sodium cuprate(III) (Pnnm) by r²SCAN+U -> cell volume per atom 11.2 A^3/atom; vs experimental value: NaCuO2 (C2/m): volume = 11.45 Å³/atom (diffraction)
W2Fe5AlB2 (P4/mbm) by DFT-r2SCAN -> cell volume per atom 10.4 A^3/atom
ZnCaO₂ (Pmmn) by DFT-PBEsol -> cell volume per atom 11.6 A^3/atom
TlIn4I5 (R-3m) by r²SCAN+rVV10 -> cell volume per atom 41.0 A^3/atom
GaAlSb2 (P-4m2) by DFT-HSE06 -> cell volume per atom 29.1 A^3/atom
ZnMgSSe (P6₃mc), under an applied pressure of 1 GPa by DFT-PBEsol -> cell volume per atom 22.2 A^3/atom
Ti5Si2P (I4/mcm) by DFT-r2SCAN -> cell volume per atom 14.9 A^3/atom
strontium germanate (P1̄) by DFT-r2SCAN -> cell volume per atom 15.1 A^3/atom; vs experimental value: volume = 15.06 Å³/atom (diffraction)